First-principles data

We ran PET-MAD-S 1.6 (machine-learned potential) on HfSiC2 in P-4m2 and found that its GH is 61.87 GPa, its aggregate Young's modulus Y (VRH) is 165.6 GPa, its C11 is 307.1 GPa, its C12 is 83.18 GPa, its C13 is 140.8 GPa and its C33 is 200.2 GPa.
We ran PBE+D3(BJ) on body-centered cubic potassium metal and found that its average volume per atom is 69 Å^3/atom. Experimentally, it has a volume of 72.23 Å³/atom (78 K, diffraction).
When ordered Mg₀.₇₅Zn₀.₂₅O in I4/mmm is calculated with a calculation of effective masses (r²SCAN on HSE06's structure, without spin-orbit coupling), the average hole effective mass (r2SCAN) is 0.86 m₀, the m*_DOS,e is 0.34 m₀, the lightest principal electron mass is 0.33 m₀, the largest principal value of the conduction-band effective mass tensor is 0.36 m₀, the CB to CB+1 separation ΔE at the CBM k-point is 4.75 eV and the m*_DOS,h is 3.21 m₀.
We ran r2SCAN on Cs₂Po in Fm3̄m and found that its formation energy from the elements is -1.1 eV/atom.
We ran r2SCAN on ordered RuSe₀.₅S₁.₅ in P2₁ and found that its magnetic moment is 0.0 μB/atom.
When La₃ThPSe₅ in P2₁/m is calculated with r²SCAN+rVV10, the D_calc is 6.55 g/cc, the energy above the convex hull of competing phases is 26 meV per atom and the cohesive energy (E_coh) is 5.80 eV/atom.
When CeTl₃ in Pm3̄m is calculated with r2SCAN, the computed band-gap energy is 0.0 eV.
When RbScO₂ in P6₃/mmc is calculated with r2SCAN, the static dielectric constant ε0 is 17.
We ran r²SCAN+D4 on S₂O₃Br₃ in C2 and found that its magnetic moment is 0.0 μB/atom.
We ran PBEsol on manganese(II) titanate-II and found that its magnetic moment is 0.0 μB/atom.
We ran r²SCAN+rVV10 on AlCH in P4/nmm and found that its average volume per atom is 11 Å^3/atom.
We ran PBEsol on full-Heusler LiRhGa₂ and found that its average volume per atom is 13 Å^3/atom. When LiRhGa2 (Fm-3m) is measured, the volume is 13.55 Å³/atom (diffraction).
We ran PBE on Pt₂P in I4/mmm and found that its shear modulus G is 53 GPa and its Young's modulus is 145 GPa.
When Li₅Bi₆ in Immm is calculated with r²SCAN+rVV10, the magnetic moment is 0.0 μB/atom.
When the (11-20) surface of Au3AgIn in P3m1 (9.2 Å film) is calculated with PBE (remark: doubtful), the density of states N(E) averaged over approximately EF ± 0.2 eV is 0.370 states/eV per atom.
We ran HSE06@PBE on RbS3Cl in R3m and found that its computed band-gap energy is 2.8 eV.
We ran r2SCAN on Mo3Tc in Cmcm and found that its magnetic moment is 0.0 μB/atom.
We ran HSEsol on Rb2PdI6 in I4/m and found that its computed band-gap energy is 0.9 eV.
We ran PBE on fluorite-type lanthanum dihydride in Fm3̄m (under biaxial strain of +1% in the (001) plane, other dimensions fixed) and found that its lowest q = 0 optical phonon frequency ν_opt (minus sign if imaginary) is 777.4 cm^-1.
We ran perturbation theory (r²SCAN) on antiperovskite Sr3SbN in Pm-3m (temperature: 300, bands: hse06, carriers: holes, doping: 19) and found that its ε_inf specified in the AMSET settings is 8.2.
We ran PBEsol on antifluorite diberyllium carbide (+1.6% isotropic strain within the (001) plane) and found that its D_calc is 2.416 g/cc, its mean distance to the closest neighbouring atom is 1.886 angstrom, its shortest bond length from C to its first coordination sphere is 1.886 angstrom, its longest C bond length in the first coordination shell is 1.886 angstrom and its strain perpendicular to the (001) plane is -0.093 %. As measured, unstrained Be2C (Fm-3m) has a density of 2.44 g/cm³ (given as specific gravity).
When phoenicochroite (CrPb₂O₅) (uniaxial [100] strain of +1.6%, laterally clamped) is calculated with PBEsol, the lowest q = 0 optical phonon frequency ν_opt (minus sign if imaginary) is 28.83 cm^-1, the direction-averaged optical dielectric constant is 5.342 and the n_avg (long-wavelength limit, mean over directions) is 2.311. In experiments on unstrained CrPb2O5 (phoenicochroite, C2/m), the refractive index is 2.65 (at 589 nm, greatest principal value).
When rock-salt strontia in Fm3̄m (+2.25% isotropic strain within the (001) plane) is calculated with PBEsol (remark: without LO-TO splitting), the highest optical phonon frequency at Γ is 238 cm^-1. Experiment gives unstrained SrO (Fm-3m) a highest zone-centre phonon of 224 cm⁻¹.
When GeCl₂ (germanium(II) chloride) in P3̄ is calculated with r²SCAN+rVV10, the average volume per atom is 26 Å^3/atom.